cubic BaMoO3(100) on tetragonal Ba2HfS4(001) / r²SCAN+rVV10 (remark: this method failed a lab check: work of separation) / work of separation: 0.89 J/m²
PbBi4S7 (space group Cm) / r²SCAN+rVV10 / energy above hull: 8 meV/atom / cohesive energy: 3.39 eV/atom / density: 6.78 g/cm³ / formation energy with spin-orbit coupling: -0.353 eV/atom [experimental value: PbBi4S7 (orthorhombic): density = 6.97 g/cm³]
triclinic Nb2Se9 (space group P-1, no. 2) / r²SCAN+SOC (remark: The undoped crystal's own electrons and holes change the coefficient by 10 μV/K or more up to 10¹⁸ per cm³ at 600 K and up to 10¹⁹ at 900 K, and the second set's often at heavier doping and lower temperature too. Those values, of which some even have their sign reversed, hang on the gap, and on giving electrons and holes the same relaxation time. r2SCAN usually makes a gap too narrow. HSE06 gives these bands a gap of 1.48 eV) / undoped Seebeck coefficient (600 K): -530 μV/K / undoped Seebeck coefficient (900 K): -396 μV/K
orthorhombic ZnTbCsSe3 (space group Cmcm, no. 63), Tb_Zn defect, growth conditions giving the lowest defect formation energy / r²SCAN+rVV10 with HSE06 band edges (remark: further charges may be stable) / formation energy with Fermi level at valence band top (charge +1): 0.08 eV / formation energy with Fermi level at valence band top (charge -1): 5.36 eV
orthorhombic AlPtSr (space group Pnma, no. 62) / r²SCAN / unscreened plasma energy of free electrons: 3.78 eV / least unscreened plasma energy over polarisations: 3.20 eV / lowest plasmon: 12.35 eV / plasmonic quality −ε1/ε2 at 633 nm: 0.25 / sunlight absorbed by an opaque piece: 40 % / daylight through a 10 nm film: 32 %
rhombohedral IrMg3O6(11-20) (space group R-3, no. 148), O termination above 2 Mg and, on the other side, O termination above Mg / r²SCAN / mean surface energy: 1.23 J/m² / filled surface states above valence top: 0.55 eV / mean tensile surface stress averaged over directions: 0.4 N/m
hexagonal Sn3Ca2O8 (space group P63mc, no. 186) / r²SCAN / field gradient Vzz (Sn): 13.4 ×10²¹ V/m² / field gradient's asymmetry (Sn): 0.07
hexagonal SnInSb (space group P63mc, no. 186), [0001] axis strained uniaxially by -2.4% / r²SCAN / volume: 30 Å³ per atom
BaGeAs2O8 (space group C2/m) / HSE / calculated band gap: 5.1 eV
orthorhombic ordered LaIn0.5Al2.5 (space group Amm2, no. 38) / r²SCAN / elastic constant (C11): 148 GPa / elastic constant (C12): 37.1 GPa / elastic constant (C13): 37.4 GPa / elastic constant (C22): 102 GPa / elastic constant (C23): 41.0 GPa / elastic constant (C33): 96.9 GPa
tetragonal ScBaSe2F (space group P4/mmm, no. 123), at T = 300 K / r²SCAN / frequency below which heat is carried (50%): 128 cm-1 / frequency below which heat is carried (90%): 245 cm-1
monoclinic Mn2Ba2S5 (space group C2/m, no. 12) / r²SCAN / energy above hull: 85 meV/atom / cohesive energy: 4.36 eV/atom / density: 4.12 g/cm³
amorphous arsenic-tellurium-selenium (40 at.% As, 45 at.% Te and 15 at.% Se) / r²SCAN with HSE06's shift (remark: a learned potential made the glass) / refractive index at 1550 nm: 4.000
F-43m CuI(100) on Pm-3m PbTiO3(100) / r²SCAN+rVV10 with HSE06 band edges / valence offset (film less substrate): 1.40 eV / conduction offset (film less substrate): 1.25 eV
beta-Si3N4 (space group P63/m, no. 176), P_i defect, growth conditions giving the lowest defect formation energy / r²SCAN with HSE06 band edges / formation energy with Fermi level in mid gap: 5.98 eV
orthorhombic Pd2Sr2Ba (space group Cmc21, no. 36) / r²SCAN+rVV10 / interband ε2 (0.5 eV): 33 / interband ε2 (0.75 eV): 44 / interband ε2 (1 eV): 29 / interband ε2 (1.25 eV): 19 / interband ε2 (1.5 eV): 16 / interband ε2 (2 eV): 9.6
tetragonal Ga4ZnSr2Ge3 (space group P-4m2, no. 115) / r²SCAN / permittivity at 633 nm (ε1): -0.03 / permittivity at 633 nm (ε2): 27
tetragonal AlIn2Sb3 (space group I-4m2, no. 119), Al_In defect, growth conditions giving the lowest defect formation energy / r²SCAN+rVV10 with HSE06 band edges / formation energy with Fermi level at valence band top (charge 0): 0.06 eV
orthorhombic Sn3ZnCs2Se8 (space group P212121, no. 19) / r²SCANh / volume: 34 Å³ per atom [experimental value: volume = 32.44 Å³/atom (293 K, diffraction)]
SrMgTe2 (space group Pnma) / r²SCAN+rVV10 / mean on site force constant (Sr): 66 N/m / mean on site force constant (Mg): 67 N/m / mean on site force constant (Te): 75 N/m
2D heterostructure MoSe2/SnS2 / r²SCAN+rVV10 / binding energy: 14.74 meV/Å² / spacing: 3.465 Å / interface dipole: -0.022 eV
rhombohedral Ba2PCl(10-11) on orthorhombic Cs2S(001) / r²SCAN+rVV10 / work of separation: 0.54 J/m² / shortest distance across: 3.07 Å / interface dipole: 0.88 eV
monoclinic SnRbCsBrCl3I2 (space group C2, no. 5) / SevenNet-0 (machine-learned potential) / highest zone-centre vibration of the computed cell: 256.1 cm⁻¹
CsBC2F8 (space group P21/m) / HSE / calculated least direct gap: 8.50 eV
LaTl5Te4 (space group C2/m) / PET-MAD-S 1.6 (machine-learned potential) / energy of formation: -0.8 eV per atom
monoclinic GaIn2Ag3Se6 (space group C2, no. 5) / r²SCAN+rVV10 / elastic constant (C11): 80.6 GPa / elastic constant (C12): 48.9 GPa / elastic constant (C13): 38.6 GPa / elastic constant (C22): 60.8 GPa / elastic constant (C23): 49.6 GPa / elastic constant (C33): 81.7 GPa
tetragonal Al4Nb2Y(1 1 0) (space group I4/mmm, no. 139) / r²SCAN / surface energy: 1.8 J/m²
Pb7STe6 (space group P-1), Na substituting for Pb (site 4 of 4), 1 in 14 / rev-vdW-DF2 (remark: doubtful: it includes the strain energy of another functional's geometry) / substitution energy: -0.3 eV
orthorhombic AlV12Ge3 (space group Pmmm, no. 47) / r²SCAN / mean Bader basin volume (V): 12.2 Å³ / mean Bader basin volume (Al): 14.3 Å³ / mean Bader basin volume (Ge): 18.5 Å³
tetragonal Pd9La2Ca (space group P4/mmm, no. 123) / r²SCAN / states at the Fermi level per eV per atom of its element (Ca 3d): 0.24 / states at the Fermi level per eV per atom of its element (La 5d): 0.47 / states at the Fermi level per eV per atom of its element (La 4f): 0.028 / states at the Fermi level per eV per atom of its element (Pd 4d): 0.13
D03 WTa3 / r²SCAN / resistivity at 300 K: 10 μΩ cm
C13H13Cl2NO (space group P21) / r²SCAN+rVV10 / nearest neighbours (C–H): 1.08 Å / nearest neighbours (C–C): 1.33 Å / nearest neighbours (O–N): 1.43 Å / nearest neighbours (C–Cl): 1.74 Å